First-principles data

A vacant Sb site (VSb) in CuPdS3Sb (P212121, no. 19) was studied in r2SCAN with HSE06 band edges (remark: further charges may be stable), where its transition level above valence band (+1/-2) equals 0.50 eV, its transition level below conduction band (+1/-2) equals 0.84 eV, its transition level above valence band (-2/-3) equals 1.04 eV and its transition level below conduction band (-2/-3) equals 0.30 eV.
BiRh3 (Pm-3m, no. 221) was studied in r2SCAN meta-GGA (remark: metallic, and in good metals electrons carry most of the heat), where its bulk over shear modulus equals 2.13, its longitudinal sound speed equals 4.93 km/s, its transverse sound speed equals 2.65 km/s, its mean sound speed equals 2.96 km/s, its Debye temperature equals 349 K and its minimum lattice thermal conductivity equals 0.90 W/(m K).
Within r2SCAN meta-GGA, N2OSrW (P21/c, no. 14) is found to have a calculated band gap of 1.3 eV.
Within r2SCAN+rVV10, ScBr3 (R-3c) is found to have a density of 4.19 g/cm³, an energy above competing phases of 72 meV/atom and a cohesive energy of 4.05 eV/atom. Measurements on ScBr3 (FeCl3 type, R-3) find a density of 3.93 g/cm³ (298 K). Measurements on ScBr3 (R-3) find a cohesive energy of 3.68 eV per atom (heats of formation).
Within PBEsol+DMFT at 600 K with a fixed double counting, BiCrTi5V (R3m, no. 160) is found to have a magnetic ions' share of the states at the poorer edge of the gap by DMFT, taken as 0 if there is no gap or a wide band sets it of 0.00 %.
Within WC, B2Cr3V (Fmm2, no. 42) (+0.8% uniaxial strain along [001]) is found to have a calculated band gap of 0.0 eV.
The N-Sr pair (NO–SrLa) in A-type lanthanum(III) oxide was studied in HSE06 hybrid DFT (remark: the host may rearrange around N_O–Sr_La(+2)), where its transition level above valence band (+3/+2) equals 1.83 eV and its transition level below conduction band (+3/+2) equals 3.48 eV.
Re3Ti on amorphous ZrO2 was studied in r2SCAN with HSE06 band edges (remark: a learned potential made the glass; doubtful), where its hole barrier equals 3.88 eV.
Within r2SCAN with HSE06 band edges, Cd-site Er (ErCd) in ordered Cd0.25Zn0.75Se (P-43m, no. 215) (in the growth that favours it most) is found to have a formation energy with Fermi level in mid gap of 0.79 eV.
Au2InZr3 (P4/mmm, no. 123) (-1% uniaxial strain along [001]) was studied in PET-MAD-S 1.6 (machine-learned potential), where its energy relative to the unstrained cell equals 0.373 meV/atom and its uniaxial stress, positive in tension equals -0.622 GPa.
Within r2SCAN meta-GGA, LaRhPdGe2 (P4/nmm) is found to have a colour CIELAB (L*) of 76, a colour CIELAB (a*) of 1, a colour CIELAB (b*) of 3 and a colour CIELAB (C*) of 3.
Within r2SCAN meta-GGA, GaInLaY (P4mm, no. 99) is found to have a states at the Fermi level per eV per atom of its element (La 5d) of 0.78, a states at the Fermi level per eV per atom of its element (La 4f) of 0.13, a states at the Fermi level per eV per atom of its element (Y 4d) of 0.59, a states at the Fermi level per eV per atom of its element (In 5s) of 0.054, a states at the Fermi level per eV per atom of its element (In 5p) of 0.33 and a states at the Fermi level per eV per atom of its element (Ga 4s) of 0.057.
Within r2SCAN+rVV10, AlMgSb (P3, no. 143) is found to have a density of 3.90 g/cm³, an energy above competing phases of 113 meV/atom, a cohesive energy of 3.00 eV/atom and a states at Fermi level of 0.15 per eV per atom.
Ga3LiN2O2 (Pmc21, no. 26) was studied in HSE06 hybrid DFT, where its calculated band gap equals 3.5 eV.
rhombohedral barium titanium oxide was studied in SevenNet-l3i5 (machine-learned potential), where its bulk modulus equals 95 GPa. Experimentally, it has a bulk modulus of 124 GPa (rhombohedral perovskite, 175 K, high-pressure neutron powder diffraction).
HoK3O6Pr2 (C2/m, no. 12) was studied in r2SCAN meta-GGA, where its volume equals 17 Å³/atom.